In the lab, Tl2MnGeTe4 (I-42m) shows a volume of 30.70 Å³/atom (175 K, diffraction). With r2SCAN+rVV10, we obtain for Tl2MnGeTe4 (space group I-42m) a V/N of 31 Å³ per atom.
Calculations on Ba2AuGe (space group Cmcm) with DFT (r2SCAN) yield a Ge 4p orbital occupancy per atom of 3.5 and a mean energy of the filled germanium 4p states measured from the Fermi level of -1.81 eV.
Calculations on Ge/Si0.5625Ge0.4375 on Ge(001) with HSE06 + spin-orbit coupling yield a CBO (Si<sub>0.5625</sub>Ge<sub>0.4375</sub> − Ge) of -0.395 eV, a VBO (Ge − Si<sub>0.5625</sub>Ge<sub>0.4375</sub>) of 0.329 eV, a theoretical energy gap of Ge of 0.716 eV and a theoretical energy gap of Si<sub>0.5625</sub>Ge<sub>0.4375</sub> of 0.649 eV.
With r2SCAN+rVV10, we obtain for cubic TaN(100) grown on hexagonal WC(10-10) an interface separation energy of 4.62 J/m2, a minimum interfacial distance of 2.01 Å and a contact potential difference Φ(TaN) − Φ(WC) of -2.62 eV.